Calculations on Ta2TiWC3 (R3m) with PET-OMat-S (machine-learned potential) yield a V/N of 11.9 Å³/atom.
With HSE06, we obtain for Ti2AgAu (Pmm2) (superlattice, 1/1 stacking) a V/N of 17.1 Å³/atom.
With MS-PBEl, we obtain for WInO4 (Cmmm) (+2% isotropic strain within the (001) plane) a V/N of 12.6 Å³/atom.
With WC, we obtain for HfHgCu4 (F-43m) a V/N of 13.6 Å³/atom.
Calculations on Ba2SrMg (P4mm) with r2SCAN yield a V/N of 52.1 Å³/atom.
With r²SCAN+rVV10, we obtain for cubic spinel CdIn2O4 a V/N of 13.8 Å³/atom. Experimentally, it has a volume of 13.75 Å³/atom (diffraction).
With OFR2, we obtain for Al2TeS (R3m) a V/N of 21.9 Å³/atom.
With HSE06, we obtain for Ba2As (I4/mmm) a V/N of 38.4 Å³/atom. Experiment gives it a volume of 38.07 Å³/atom (diffraction).
With r²SCAN+rVV10, we obtain for RbNaSc2Cl8 (R-3) a V/N of 28.4 Å³/atom.
Calculations on BaCa3Pd (Pm-3m) with PBEsol yield a V/N of 37.2 Å³/atom.
Calculations on Sr5Ca3Mn7FeO24 (Cm) with r²SCAN+U yield a V/N of 10.8 Å³/atom.
Calculations on RuCo3Ni4Ge4 (P3m1) with r2SCAN (remark: doubtful) yield a V/N of 11.9 Å³/atom.
Calculations on Pd4Cu3Al2 (P-3m1) with r2SCAN yield a V/N of 13.4 Å³/atom.
With r²SCAN+U+rVV10, we obtain for MnGa2Br2Cl6 (C2/m) a V/N of 27.4 Å³/atom.
Calculations on Na2Zr6C5 (P-3m1) with r²SCAN+rVV10 yield a V/N of 17.0 Å³/atom.
Calculations on NbAu2Zn (Fm-3m) with PBEsol yield a V/N of 16.5 Å³/atom.
Calculations on Cs2NaSnSb2 (Ibam) with r²SCAN+rVV10 yield a V/N of 39.5 Å³/atom.
With r2SCAN, we obtain for TlGaF6 (R-3) a V/N of 13.3 Å³/atom.
Calculations on Sc2VGaC (P4/mmm) with r2SCAN yield a V/N of 16.1 Å³/atom.
With r2SCAN, we obtain for Mg3HgS4 (Pmn21) a V/N of 23.5 Å³/atom.
Calculations on PdCu6Zn (P-6m2) with r2SCAN yield a V/N of 12.2 Å³/atom.
With PBEsol, we obtain for Fe2Pd2Ni3 (C2/m) (-0.8% isotropic strain within the (001) plane) a V/N of 11.9 Å³/atom.
With r2SCAN, we obtain for PbMn2F6 (P-31m) a V/N of 15.4 Å³/atom.
With rVV10, we obtain for HfSnSe3S (Cm) a V/N of 26.0 Å³/atom.